First-principles data

When Tb2FeSi2 (C2/m) is calculated with r²SCAN, the bulk modulus B0 is 92 GPa.

When Cs2Na2PuS4 (C2/m, #12) is calculated with r2SCAN+rVV10, the ⟨V_Bader⟩(Cs) is 38.3 Å^3, the ⟨V_Bader⟩(Na) is 9.0 Å^3, the ⟨V_Bader⟩(Pu) is 19.8 Å^3 and the ⟨V_Bader⟩(S) is 35.2 Å^3.

We ran r2SCAN + SOC on BaSr2CrF8 (P-1) and found that its MCA constant is 0.31 MJ/m³, its magneto-crystalline anisotropy energy E_MCA is 0.38 meV per magnetic atom, its magnetic anisotropy field HK is 3.3 T, its magnetic hardness parameter κ is 2.65, its theoretical maximum energy product is 11 kJ/m³ and its spin magnetisation is 0.24 T.

We ran r2SCAN+rVV10 on C12H10Cu2N4O8 (P21/c, #14) and found that its Cu 3d PDOS per atom integrated over occupied states is 9.3, its centroid of the occupied Cu 3d PDOS (E_VBM = 0) is -1.92 eV, its C 2p PDOS per atom integrated over occupied states is 2.2, its centroid of the occupied C 2p PDOS (E_VBM = 0) is -6.03 eV, its O 2p PDOS per atom integrated over occupied states is 4.7 and its centroid of the occupied O 2p PDOS (E_VBM = 0) is -3.51 eV.

When Zr3Al2 (P4/mbm) is calculated with r²SCAN, the formation energy from the elements is -0.4 eV/atom. Experiment gives Zr3Al2 (tetragonal Zr3Al2 type (tP20), P42/mnm) a formation enthalpy of -0.5079 eV/atom (298 K, solution calorimetry in liquid Al).

When Cu4ZnCdSi2S4Se4 (P1) (-0.5% uniaxial strain along [010]) is calculated with PBEsol, the mean atomic volume is 20 A^3/atom.

We ran r2SCAN+U on BaVF5 (C2/c, #15) and found that its net spin moment is 0.0 μB/atom.

When ZnTa2N4(110) (Fd-3m, #227) (terminated by a half-occupied layer of N over a half-occupied layer of Ta, a half-occupied layer of N and ZnTaN2) is calculated with r²SCAN, the Δz of surface N (positive away from the slab center) is 0.01 Å.

We ran r²SCAN on PdPtAg4 (Pmmm, #47) and found that its unscreened plasma frequency is 6.27 eV, its √⟨v_F²⟩ is 9.55 ×10⁵ m/s, its product of electrical resistivity ρ and carrier mean free path λ is 12.2 ×10⁻¹⁶ Ω m², its minimum plasma frequency is 5.31 eV, its highest plasma frequency ωp in any direction is 7.13 eV and its figure of merit ρλ along the optimal transport axis is 8.65 ×10⁻¹⁶ Ω m².

When LaSeS (P21/c, #14) is calculated with r²SCAN, the density-of-states mass of conduction electrons is 0.43 m₀, the effective density of states in the conduction band at 300 K is 7.1e+18 cm⁻³, the spacing of the two lowest CBs is 1.03 eV, the effective hole mass is 0.22 m₀, the hole DOS mass mdh is 1.8 m₀ and the effective density of states in the valence band at 300 K is 5.9e+19 cm⁻³.

We ran HSE06 + SOC on PdBr2 (C2/c, #15) and found that its intrinsic σ/τ at 900 K is 0.00010 ×10¹⁸ per Ω m s.

When Y3AgZn8 (R3m, #160) is calculated with r²SCAN, the elastic tensor component C11 is 127 GPa, the elastic tensor component C12 is 56.5 GPa, the elastic tensor component C13 is 53.6 GPa, the elastic tensor component C33 is 130 GPa, the elastic tensor component C44 is 29.6 GPa and the elastic tensor component C14 is -10.2 GPa.

We ran G0W0+BSE on SrNiF6 (R-3, #148) and found that its lowest bright exciton energy is 3.111 eV.

We ran rev-vdW-DF2 on HfOI2 (R3m, #160) (pressurized to 0.5 GPa) and found that its mean atomic volume is 23 A^3/atom.

We ran HSE06 on BaCoP2O7 (P21/c, #14) and found that its calculated electronic band gap is 4.9 eV.

When Na3Au2Sn4 (C2/m, #12) is calculated with r²SCAN, the N(EF) is 0.20 per eV per atom.

When Li_i in NaBH4 (P42/nmc, #137) (in equilibrium with the host's decomposition products) is calculated with r2SCAN with HSE06 band edges (remark: further charges may be stable), the ΔHf (EF = E_VBM + Eg/2) is 0.05 eV.

We ran r²SCAN on WNi3Pd2 (Cmmm, #65) and found that its L* (CIELAB colour) is 86, its CIELAB a* is -1, its b* (CIELAB color) is 0.00 and its CIELAB chroma is 1.

When rhodium(001)/Hf-terminated strontium hafnate (010) is calculated with r2SCAN+rVV10, the interlayer distance at the interface is 1.82 Å.

When TiCoNiRh (Pmmm, #47) is calculated with r²SCAN, the worst-axis resistivity scaling figure of merit ρ0 × λ is 13.2 ×10⁻¹⁶ Ω m² and the current spin polarisation P is -40 %.

When Mg2AuZn (Cmcm, #63) is calculated with r²SCAN, the Au 5d PDOS per atom integrated over occupied states is 9.8, the band center ε_5d − EF of occupied Au states is -5.43 eV, the Zn 3d PDOS per atom integrated over occupied states is 10 and the band center ε_3d − EF of occupied Zn states is -7.78 eV.

When SnPTe3 (Pc, #7) is calculated with r2SCAN + SOC, the SOC-induced valence-band spin splitting is 66 meV and the CB spin splitting is 30 meV.

When ordered Hf2.5Ti0.5Ru2 (P4/mmm, #123) is calculated with r²SCAN, the N(EF) including spin-orbit coupling is 0.48 per eV per atom and the cohesive energy Ec including the spin-orbit interaction is 6.60 eV/atom.

When KAlGe3O8 (Cm, #8) is calculated with r2SCAN shifted to the HSE06 gap, the direct absorption edge (α = 1 μm⁻¹) is 5.65 eV, the calculated absorption threshold measured from the band-gap energy is 0.54 eV, the direct absorption edge (α = 10 μm⁻¹) is 6.39 eV, the α_dir(589 nm) is 0.00 per μm and the ideal solar cell efficiency η (thickness L = 0.5 μm, direct absorption) is 0.0 %.

We ran r²SCAN on Sr2Sb2O7 (Fd-3m) and found that its G is 93 GPa and its Young's modulus (Y) is 230 GPa.

When Sb vacancy in In3AlSb4 (P-43m) (in the growth that favours it most) is calculated with r2SCAN+rVV10 with HSE06 band edges (remark: further charges may be stable), the formation energy in the +3 charge state with the Fermi level at the valence band maximum is 2.56 eV, the formation energy in the +2 charge state with the Fermi level at the valence band maximum is 2.61 eV, the formation energy in the +1 charge state with the Fermi level at the valence band maximum is 2.14 eV, the formation energy in the 0 charge state with the Fermi level at the valence band maximum is 2.57 eV, the formation energy in the -1 charge state with the Fermi level at the valence band maximum is 2.90 eV and the formation energy in the -2 charge state with the Fermi level at the valence band maximum is 3.87 eV.

We ran r2SCAN+rVV10 on LaZn5 (P6/mmm, #191) and found that its proportion of the equilibrium crystal habit covered by {0001} faces is 7.2 %.

We ran r²SCAN on Ba2MgAu4Ga3 (P-4m2, #115) and found that its average Ba Bader charge is 1.30 e, its average Mg Bader charge is 1.47 e, its average Au Bader charge is -1.22 e and its average Ga Bader charge is 0.27 e.

When Fr2CuAgTiTe4 (C222, #21) is calculated with PBEsol, the lowest zone-center optical phonon frequency (negative if imaginary) is 29.88 cm⁻¹.

When C5As4 (R3c, #161) is calculated with rev-vdW-DF2, the hole effective mass mh* harmonically averaged over directions is 0.713 m₀.

When La2GaAl3 (Pmm2) is calculated with r²SCAN, the elastic tensor component C44 is 52.6 GPa, the elastic tensor component C55 is 58.7 GPa and the elastic tensor component C66 is 53.2 GPa.

When Eu4SSe2Te (Cmmm) is calculated with r²SCAN (remark: without LO-TO splitting), the ω_max(Γ) is 203 cm⁻¹.